MgZn3S4 (I-42m, No. 121) was studied in r²SCAN, where its bulk modulus equals 73 GPa.
Within r2SCAN+U, FeSbO2F2 (C2/c, No. 15) is found to have a bulk modulus of 70 GPa.
Within r²SCAN, BaAu2P4 (Fddd, No. 70) is found to have a bulk modulus of 46 GPa.
La5RuAg4 (P4/mmm, No. 123) was studied in r²SCAN, where its bulk modulus equals 57 GPa.
Within r²SCAN, vanadium dioxide(B) is found to have a bulk modulus of 172 GPa. In experiments on VO2 (C2/m), the bulk modulus is 129.1 GPa (nanostructure, X-ray diffraction in a diamond anvil cell).
Ge8Te7Se (R3m, No. 160) was studied in r2SCAN+rVV10, where its bulk modulus equals 37 GPa.
Within r2SCAN+rVV10, Ca2Ga2O2Se3 (P-3m1, No. 164) is found to have a bulk modulus of 42 GPa.
Within r²SCAN, NbRh4Ga5 (P4/mmm, No. 123) is found to have a bulk modulus of 198 GPa.
Within PET-OMat-S (machine-learned potential), K4PdP2 (R-3m, No. 166) is found to have a bulk modulus of 17 GPa.
CaZnGe (P6_3/mmc, No. 194) was studied in r²SCAN, where its bulk modulus equals 57 GPa.
WTe3O12 (P2, No. 3) was studied in r²SCAN, where its bulk modulus equals 83 GPa.
Within r²SCAN, CaGe2F6 (C2/c, No. 15) is found to have a bulk modulus of 5 GPa.